Computed values

Cs1 Nb6 Se8 (space group P-3) by r²SCAN+rVV10 => calculated band gap 0.00 eV
Ba2 La2 Rh7 (space group P-3m1) by PBE => net magnetic moment 0.00 μB per atom
Ge1 Mo1 Si1 W1 (space group Pmm2) by r²SCAN => formation energy -0.01 eV per atom
Cd1 F2, 2D sheet, bilayer, 180° twist, F on top of Cd by HSE06 => calculated smallest direct gap 5.310 eV
ordered CuS0.5Te0.5 (space group P4mm), 2D sheet, layer count 1 by PBE+D3(BJ) => cleavage energy 0.79 J/m²
C1 Hf1 N1 Zr1 (space group R3m), neutral point defect V_Hf, 28 atoms per supercell, pure elements as reference by PBE (remark: doubtful: it includes the strain energy of another functional's geometry) => formation energy 5.40 eV
ZrNbTc2 (space group Fm-3m) by r²SCAN => net magnetic moment 0.00 μB per atom
Co2 O5 P1 (space group C2/c) by r²SCAN+U => largest atomic moment 2.93 μB, magnetisation 0.00 T, lead of parallel spins over the best other order -121 meV per magnetic atom
I6 Ra2 Sr1 (space group P-3m1) by r²SCAN+rVV10 => volume 47.2 Å³ per atom
As1 Li3 P2 Y2 (space group R-3m) by r²SCAN => volume 18.2 Å³ per atom
BiCl3 (space group R-3) by r²SCAN+D4 => formation energy -1.19 eV per atom [measured: BiCl3 (phase not stated): formation enthalpy -379 kJ/mol (298 K)]
O4 Si1 Tl4 (space group P42/n) by r²SCAN, averaged at 300 K => mean hole mass 1.47 mₑ
Br2 O1 Po1 (space group P21/m) by r²SCAN+rVV10 => volume 27.4 Å³ per atom
Br6 Rh1 Sn1 Tl1 (space group P3) by vdW-DF-cx => density 5.78 g/cm³, energy above competing phases 32 meV/atom
Ba1 Mn4 P4 Ra1 (space group P4/mmm) by r²SCAN => largest atomic moment 3.73 μB, magnetisation 0.00 T, lead of parallel spins over the best other order -508 meV per magnetic atom
CaMg2Bi2 (space group P-3m1) by LDA => hole mass (harmonic mean over directions) 0.119 m_e [measured: hole mass 0.46 m_e (single crystal, density-of-states mass from room-temperature Seebeck and Hall data)]
ordered Hf0.5Zr0.5O2 (space group Pmmn), (010) face, 3.5-Å-thick slab by PBE0@PBE => calculated band gap 6.24 eV
BiHgO2I (space group P4mm) by r²SCAN, averaged at 300 K => mean hole mass 1.32 mₑ
CsBr2Cl (space group P4/mmm) by r²SCAN+rVV10 => net magnetic moment 0.00 μB per atom
Cs2 O3 Zr1 (space group Cmcm) by HSE06 => formation energy -2.49 eV per atom
ordered AlSb0.5P0.5 (space group R-3m) by LDA => density of states within about 0.2 eV of the Fermi level 0.370 states/eV per atom, mean Fermi velocity 8.696 10⁵ m/s
Na2CdZnF6 (space group R3) by r²SCAN => volume 13.2 Å³ per atom
Al1 Cs1 O2 (space group Fd-3m) by PBE => density 4.61 g/cm³, energy above competing phases -157 meV/atom, cohesive energy 5.09 eV/atom
wurtzite BN, under 16 GPa by PBEsol => elastic constant C33 1176 GPa, elastic constant C44 349.7 GPa, Poisson's ratio (Hill average) 0.144, longitudinal speed of sound in a polycrystal 16.56 km/s, transverse speed of sound in a polycrystal 10.68 km/s, elastic Debye temperature 1958 K [measured: BN (cubic, F-43m) at ambient pressure: Poisson's ratio 0.15; BN (w-BN (wurtzite), P63mc) at ambient pressure: Debye temperature 1460 K; BN (wurtzite, P63mc) at ambient pressure: longitudinal speed of sound 16000 m/s (orientational average, inelastic X-ray scattering), transverse speed of sound 11450 m/s (orientational average, inelastic X-ray scattering)]
Cs1 K1 Rb2 S4 (space group Pmm2) by r²SCAN+rVV10 => density 2.66 g/cm³, energy above competing phases 29 meV/atom, cohesive energy 3.05 eV/atom
In2PAs (space group R-3m) by PBEsol => lowest optical phonon at the zone centre (negative if imaginary) 98.10 cm⁻¹
Se1 V1 Zr1 (space group I4/mmm) by r²SCAN+rVV10 => formation energy -0.80 eV per atom
Ca1 Sn1 (space group Cmcm) by PBEsol => elastic Debye temperature 248.7 K
BaCoO2 (space group P3121), double counting: following, kelvin: 600 by PBEsol+DMFT at 600 K, paramagnetic => gap of the paramagnet by DMFT 2.9 eV, paramagnet's largest lasting local moment along one axis by DMFT 2.8 μB, largest instantaneous local moment along one axis by DMFT 2.85 μB
Au1 F4 K1 (space group Pm-3m) by r²SCAN => net magnetic moment 0.00 μB per atom
Al2AsSb (space group P-4m2), -0.75% biaxial strain in the (001) plane by PBEsol => volume 25.7 Å³ per atom
As2 Ga3 N1 (space group Imm2), (100) face, 7.5-Å-thick slab by PBEsol => mean distance to the nearest neighbour 2.085 Å, distance between the film's outermost nuclei 6.387 Å, shortest distance between two atoms 1.860 Å